Crystal; Space group; Theory; Remark; Result; experiment
monoclinic Ba8V7O22; C2/m; r2SCAN+U; the magnetic order is undecided; "maximum magnetic moment on an individual atom 1.52 Bohr magnetons; volume magnetization μ_0M 0.15 T; E(lowest non-FM order) − E(FM) 1 meV per magnetic atom"; -
triclinic Zn3MnVN4; P1; r2SCAN; -; "maximum magnetic moment on an individual atom 3.62 Bohr magnetons; volume magnetization μ_0M 0.00 T; absolute spin polarisation at the Fermi level 37 %; E(lowest non-FM order) − E(FM) -136 meV per magnetic atom"; -
orthorhombic Mn3CoRh2As3; Amm2; r2SCAN; -; "maximum magnetic moment on an individual atom 3.91 Bohr magnetons; volume magnetization μ_0M 0.93 T; absolute spin polarisation at the Fermi level 5 %; E(lowest non-FM order) − E(FM) 10 meV per magnetic atom"; -
Na2Ti5O10; Cmcm; r2SCAN; the magnetic order is undecided; "maximum magnetic moment on an individual atom 0.40 Bohr magnetons; volume magnetization μ_0M 0.00 T; absolute spin polarisation at the Fermi level 0.00 %; E(lowest non-FM order) − E(FM) 0.0 meV per magnetic atom"; -
RbV4O10; Cmcm; r2SCAN; the magnetic order is undecided; "maximum magnetic moment on an individual atom 0.24 Bohr magnetons; volume magnetization μ_0M 0.00 T; absolute spin polarisation at the Fermi level 0.00 %; E(lowest non-FM order) − E(FM) -1 meV per magnetic atom"; -
tetragonal Hf2Co; I4/mcm; r2SCAN; -; "maximum magnetic moment on an individual atom 0.74 Bohr magnetons; volume magnetization μ_0M 0.00 T; absolute spin polarisation at the Fermi level 0.00 %; E(lowest non-FM order) − E(FM) -23 meV per magnetic atom"; -
rhombohedral Ba2Sr6Ti5Re3O24; R-3; r2SCAN+U; the magnetic order is undecided; "maximum magnetic moment on an individual atom 1.20 Bohr magnetons; volume magnetization μ_0M 0.07 T; absolute spin polarisation at the Fermi level 23 %; E(lowest non-FM order) − E(FM) -123 meV per magnetic atom"; -
monoclinic NpTi2O6; C2/m; r2SCAN; -; "maximum magnetic moment on an individual atom 2.60 Bohr magnetons; volume magnetization μ_0M 0.00 T"; -
tetragonal Fe2TcGa; I4/mmm; r2SCAN; -; "maximum magnetic moment on an individual atom 2.73 Bohr magnetons; volume magnetization μ_0M 0.00 T; absolute spin polarisation at the Fermi level 0.00 %; E(lowest non-FM order) − E(FM) -65 meV per magnetic atom"; -
tetragonal CaRhO3; I4/m; r2SCAN; the magnetic order is undecided; "maximum magnetic moment on an individual atom 0.47 Bohr magnetons; volume magnetization μ_0M 0.19 T; absolute spin polarisation at the Fermi level 34 %; E(lowest non-FM order) − E(FM) 1 meV per magnetic atom"; -
L10 MnGa; P4/mmm; r2SCAN; -; "maximum magnetic moment on an individual atom 3.44 Bohr magnetons; volume magnetization μ_0M 0.00 T; absolute spin polarisation at the Fermi level 0.00 %; E(lowest non-FM order) − E(FM) -73 meV per magnetic atom"; MnGa (L1_0, P4/mmm): saturation magnetisation = 0.78 T
orthorhombic MnTeO3; Pnma; r2SCAN+U; -; "maximum magnetic moment on an individual atom 4.26 Bohr magnetons; volume magnetization μ_0M 0.00 T; E(lowest non-FM order) − E(FM) -18 meV per magnetic atom"; -
orthorhombic FeIn2CrO6; Ibca; HSE06; -; "maximum magnetic moment on an individual atom 4.03 Bohr magnetons; volume magnetization μ_0M 0.00 T; E(lowest non-FM order) − E(FM) -17 meV per magnetic atom"; -
rhombohedral GdCu5In; R-3m; r2SCAN; the magnetic order is undecided; "maximum magnetic moment on an individual atom 7.08 Bohr magnetons; volume magnetization μ_0M 0.79 T; absolute spin polarisation at the Fermi level 4 %; E(lowest non-FM order) − E(FM) -2 meV per magnetic atom"; -
Sc2Ga3N5; P3m1; r2SCAN; the magnetic order is undecided; "maximum magnetic moment on an individual atom 0.25 Bohr magnetons; volume magnetization μ_0M 0.01 T; absolute spin polarisation at the Fermi level 50 %; E(lowest non-FM order) − E(FM) 1 meV per magnetic atom"; -
cubic CoNi6Al; Fm-3m; r2SCAN; -; "maximum magnetic moment on an individual atom 2.18 Bohr magnetons; volume magnetization μ_0M 0.72 T; absolute spin polarisation at the Fermi level 70 %; E(lowest non-FM order) − E(FM) 31 meV per magnetic atom"; -
tetragonal Pa2MnCo5B2; P4/mbm; r2SCAN; -; "maximum magnetic moment on an individual atom 3.79 Bohr magnetons; volume magnetization μ_0M 0.65 T; absolute spin polarisation at the Fermi level 47 %; E(lowest non-FM order) − E(FM) 17 meV per magnetic atom"; -
hexagonal ZrFeP; P-62m; r2SCAN; -; "maximum magnetic moment on an individual atom 2.15 Bohr magnetons; volume magnetization μ_0M 0.00 T; absolute spin polarisation at the Fermi level 0.00 %; E(lowest non-FM order) − E(FM) -88 meV per magnetic atom"; -
NdPaC2; P2/m; HSE06; "4f moments left out; the magnetic order is undecided"; "maximum magnetic moment on an individual atom 0.07 Bohr magnetons; volume magnetization μ_0M 0.05 T"; -
alpha-NaFeO2; R-3m; r2SCAN; -; "maximum magnetic moment on an individual atom 3.90 Bohr magnetons; volume magnetization μ_0M 0.00 T; E(lowest non-FM order) − E(FM) -18 meV per magnetic atom"; "saturation moment per atom = 1.25 μB (in a saturating field, pulsed-field magnetization to 25 T); NaFeO2 (β, Pna21): ordered moment = 4.2 μB (for Fe, 290 K)"
Ruddlesden-Popper Ca3Ru2O7; -; r2SCAN; the magnetic order is undecided; "maximum magnetic moment on an individual atom 1.13 Bohr magnetons; volume magnetization μ_0M 0.32 T; absolute spin polarisation at the Fermi level 100 %; E(lowest non-FM order) − E(FM) 0.0 meV per magnetic atom"; ordered moment = 1.95 μB (orthorhombic bilayer Ruddlesden-Popper, single crystal, for Ru, vibrating sample magnetometry)
orthorhombic BaCuO2; Cmcm; r2SCANh; -; "maximum magnetic moment on an individual atom 0.60 Bohr magnetons; volume magnetization μ_0M 0.00 T"; -
rhombohedral Ba5Ru2O9I2; R3m; r2SCAN+rVV10; -; "maximum magnetic moment on an individual atom 1.41 Bohr magnetons; volume magnetization μ_0M 0.00 T; E(lowest non-FM order) − E(FM) -24 meV per magnetic atom"; -
rhombohedral Mn2BeC; R-3m; r2SCAN; -; "maximum magnetic moment on an individual atom 2.36 Bohr magnetons; volume magnetization μ_0M 1.37 T; absolute spin polarisation at the Fermi level 51 %; E(lowest non-FM order) − E(FM) 52.3 meV per magnetic atom"; -